formula & space group & case & observed & method & remark & result \\
\hline
rhombohedral Mg$_2$ZrTiO$_6$ & R3 & under biaxial strain of +3% in the (11-20) plane, other dimensions fixed & - & HSE06+BSE & - & lowest direct exciton binding energy 1.160 eV; energy of the lowest optically active exciton 4.410 eV; energy at which optical absorption first reaches 10 per micrometre 4.355 eV; reflectivity at 589 nm 14.19 %; 589 nm refractive index 2.209 \\
rhombohedral La$_3$Cu$_2$Zn$_7$ & R-3m & - & - & r²SCAN & - & La 5d projected DOS at the Fermi level (states/eV per La atom) 1.17; La 4f projected DOS at the Fermi level (states/eV per La atom) 0.14; Cu 3d projected DOS at the Fermi level (states/eV per Cu atom) 0.091; Zn 3d projected DOS at the Fermi level (states/eV per Zn atom) 0.013 \\
AgCoO2 & P63/mmc & at 600 K & - & r²SCAN+U & - & a-axis lattice thermal conductivity 41 W/m·K; κ$_L$,b 41 W/m·K; phonon thermal conductivity parallel to c 20 W/m·K \\
Ca(HSeO3)2·H2O & P-1 & at 300 K & - & r²SCAN & - & lattice thermal conductivity along the a axis within a single 100 nm grain 1.3 W/m·K; b-axis lattice thermal conductivity of a single 100 nm grain 1.8 W/m·K \\
tetragonal NiPdZn$_2$ & P4/mmm & - & - & r²SCAN & - & lightness (L*) 81; a* (CIELAB colour) 0.00; CIE b* 4; chroma in the CIE L*a*b* colour space 4 \\
trigonal BaRhTeO$_6$ & P312 & - & - & r²SCAN & - & unsigned on-site spin magnetic moment (Rh, w/ SOC) 0.50 Bohr magnetons \\
Ag2BO2F & Cmcm & - & - & r²SCAN & has imaginary modes & ε$_{inf}$ 3.42; ionic part of the relative permittivity 4.04; RI 1.85; Δn 0.063; sub-bandgap reflectance 0.089; optical polarizability 9.57 Å³ per formula unit \\
SmBi & Fm-3m & - & bulk modulus 68 GPa (synchrotron powder XRD under pressure at room temperature) & r²SCAN+rVV10 & - & compression modulus 59 GPa \\